Computed values

Formula & Space group & Case & Method & Result & observed \\
\hline
EuFe2P2 & I4/mmm & neutral Fe-on-Eu antisite, simulation box of 25 atoms & PBEsol & avg. 1NN radial relaxation around the defect (+ outward, − inward) -0.009 Å; displacement d_max of the most displaced host atom 0.071 Å & - \\
Sc2InN & Cmcm & - & r²SCAN & volume magnetization μ0M 0.093 T; Fermi-level spin polarization -10 % & - \\
Sr2CoN2 & C2/m & - & HSE06 & calculated electronic band gap 1.9 eV & - \\
Na2LiRhH4 & Cmcm & - & r2SCAN shifted to the HSE06 gap & photon energy hν at the 10 per micron onset of direct absorption 1.60 eV; photovoltaic efficiency limit of a 0.5 μm film from direct optical transitions 30.3 % & - \\
YAu2Al & R-3m & - & r²SCAN & luminous transmittance of a 10 nm thick film 51 %; width of the photon-energy range with hyperbolic dispersion 0.00 eV; average imaginary part of the interband relative permittivity (800–2500 nm) 26 & - \\
Ti2ON2 & P1 & - & r2SCAN shifted to the HSE06 gap & n (λ = 589 nm, E at 44° to b) 3.27; n(589 nm) at 29° from the a axis 3.35; refractive index at 45° from [001] at a wavelength of 589 nm 3.41 & - \\
Cs2NaGdI6 & Fm-3m & - & r2SCAN+rVV10 shifted to the HSE06 gap & zero-frequency electronic refractive index 1.84; optical dielectric constant 3.39; n(589 nm) 1.89; Abbe value 25; photon energy hν at the 1 per micron onset of direct absorption 4.02 eV; calculated absorption edge offset above Eg 0.07 eV & - \\
YNiC & P42/mmc & - & r²SCAN & phonon cutoff energy 110 meV & - \\
α-Ga2O3 (0001) contacted by YSb & - & - & r²SCAN & interface energy per unit area -2.94 J m-2 & - \\
ScHfN2 & I41/amd & spin-orbit: if heavy & Eliashberg theory (on r2SCAN's linear response, with PBEsol's spin-orbit correction) & isotropic Eliashberg Tc 2.1 K; Tc (anisotropic Eliashberg, r2SCAN, any SOC correction included) 2.3 K; EPC constant λ 0.48; ω_log (r2SCAN, with any SOC correction) 36.9 meV; Sommerfeld coefficient γ (r2SCAN, SOC-corrected where applicable) 3.16 mJ/(mol K²); defect-free London length λL calculated with r2SCAN, including the spin-orbit correction if any 36 nm & - \\
Zn2BeO3 & Cmc21 & temperature: 300 & derived from AMSET without the carriers' screening of phonons (r2SCAN's bands fitted to HSE06's, with spin-orbit coupling), and from the phonons' Boltzmann equation (r2SCAN+rVV10) & peak n-type ZT at 600 K with the lattice thermal conductivity scaled from 300 K 0.0127 & - \\
tellurium & Pm-3m & - & MACE-MPA-0 (machine-learned potential) & longitudinal sound velocity vl (polycrystalline) 2.919 km s⁻¹; aggregate shear-wave velocity VS 1.246 km s⁻¹; ΘD (elastic) 131.3 K & Te (P3121): longitudinal speed of sound 2610 m/s; Te (P3221): transverse speed of sound 1.41 km/s (polycrystal, 98% dense, ultrasonic pulse-echo); Te (trigonal, P3121): Debye temperature 153 K \\